First-principles data

Compound  Space group  System  Theory  Remark  Result  experiment
Sc2O3  R-3c  -  DFT-r2SCAN  -  volume per atom 11.7 Å^3/atom  Sc2O3 (Ia-3): volume = 11.80 Å³/atom (diffraction)
YLaO3  Ibca  Y(3d5/2) photoemission peak  DFT-HSE06  -  E_B referred to the valence-band maximum (VBM) 153.15 eV  -
GaP(110) covered by YB12(110)  -  -  r2SCAN+rVV10 with HSE06 band edges  this method failed a lab check: a barrier's change between two metals on one substrate  Schottky barrier to the conduction band 0.771 eV; Schottky barrier to the valence band 1.44 eV  -
(3-2-12) Sr6BiAlB6O18 surface  R-3  terminated by half a layer of O, with O, half a layer of O and O beneath  DFT-r2SCAN  -  surface energy σ 0.85 J/m^2  -
PbPdPr  P-62m  -  DFT-r2SCAN  -  absorption cross section per unit volume of a small sphere in water from 400 to 700 nm 12 μm²/μm³; absorption cross section per unit volume of a small sphere in water from 700 to 1350 nm 4.2 μm²/μm³  -
RuAcSiH  P4/nmm  -  DFT-r2SCAN  -  interband ε_2 averaged over 800–2500 nm 19  -
NpKCsF6  P-31c  -  r2SCAN+U  -  Bader volume averaged over Cs sites 38.3 Å3; Bader volume averaged over K sites 20.2 Å3; Bader volume averaged over Np sites 17.0 Å3; Bader volume averaged over F sites 18.9 Å3  -
In2Zn3F8  C2/m  -  r2SCAN+rVV10  -  E_hull 62 meV per atom; cohesive energy 3.68 eV/atom; density ρ 4.48 g/cm^3  -